Simulation summary

r2SCAN+U run on iron oxyfluoride (FeOF) (#88) finished: formation energy relative to the convex hull = 10 meV atom⁻¹, crystallographic density D_x = 4.52 g cm⁻³ [lab value: FeOF (rutile, P42/mnm): density = 4.58 g/cm³ (X-ray density, X-ray cell)]
r2SCAN run on LaMg9Al3 (#12) finished: average volume per atom = 22 Å3/atom
r2SCAN run on Ni3Zn2Ga2 (#166) finished: bare conduction-electron plasma energy E_p = 5.67 eV, minimum Drude plasma frequency over polarization directions = 4.61 eV, position of the lowest plasmon resonance = 14.53 eV, localized surface plasmon resonance quality factor −ε_1/ε_2 at 633 nm = 0.77, solar absorptivity of the opaque material = 37 %, visible transmittance T_vis at a film thickness of 10 nm = 37 %
r2SCAN+rVV10 run on YSe2Cl2 (#12) finished: formation energy from the elements = -1.7 eV/atom
r2SCAN run on KCdZn2(BO3)2F (#163), absolute temperature 300 K finished: third- to second-order force ratio F_3/F_2 in percent at classical thermal displacements = 16, percentage contribution of four-phonon processes to the scattering of heat-carrying phonons = 26
BLYP run on thallium arsenic selenide (Tl3AsSe3) (#160) (remark: it relaxed far from the starting structure) finished: single-crystal elastic constant C33 = 2.1 GPa, single-crystal elastic constant C44 = 0.6 GPa, single-crystal elastic constant C66 = 1.8 GPa [lab value: C33 = 37.2 GPa (acoustic velocity), C44 = 8.15 GPa (acoustic velocity)]
r2SCAN run on C49-titanium disilicide, dilute W impurity finished: tungsten heat of solution = 0.28 eV, W dissolution enthalpy under solute-saturated conditions = 1.22 eV, ΔV per W atom = -1.5 Å^3
r2SCAN run on Sr2Pd2In (C2/c), (11-1) surface, ending in In over Sr finished: E_vac − E_F = 2.9 eV
PET-OMAD-S+D3(BJ) (machine-learned potential) run on H4SnP2F2 (#12) finished: lowest Γ-point phonon frequency excluding acoustic modes (imaginary reported as negative) = 52.83 1/cm
r2SCAN run on Nd2Fe12P7 (#174) finished: average volume per atom = 13 Å3/atom [lab value: volume = 13.16 Å³/atom (diffraction)]
r2SCAN run on Tl2SrNpF8 (Pmmm) finished: m*_h,b = 3.6 m_e, hole effective mass along the a axis = 4.6 m_e
SevenNet-0 (machine-learned potential) run on Mo3Si4C7 (#160) (remark: without LO-TO splitting) finished: ω_max(Γ) = 870 1/cm
r2SCAN run on CaIrO3 (P6322) finished: absorption cross section per unit volume of a small sphere in water from 400 to 700 nm = 2.9 μm²/μm³, absorption cross section per unit volume of a small sphere in water from 700 to 1350 nm = 15 μm²/μm³
PBEsol+DMFT run on Mn2Ge (I4/mmm), (001) surface, 12.3 Å film finished: highest long-lived on-site d-electron moment in the paramagnetic (PM) phase = 2.521 Bohr magnetons, highest instantaneous on-site magnetic moment of the d electrons = 2.952 Bohr magnetons
r2SCAN+rVV10 run on Pd5B2(100) on tetragonal hafnium oxide (100) (remark: this method failed a lab check: work of separation) finished: work of separation per unit area = 1.58 J/m^2
r2SCAN+rVV10 run on a-Nb2O5-WO3-La2O3-SiO2 (25.9 mol% Nb2O5, 14 mol% La2O3 and 9.8 mol% SiO2, balance WO3) (remark: a learned potential made the glass) finished: average La Born effective charge Z* = 4.59 e, average Nb Born effective charge Z* = 5.38 e, average O Born effective charge Z* = -2.05 e, average Si Born effective charge Z* = 3.78 e, average W Born effective charge Z* = 5.04 e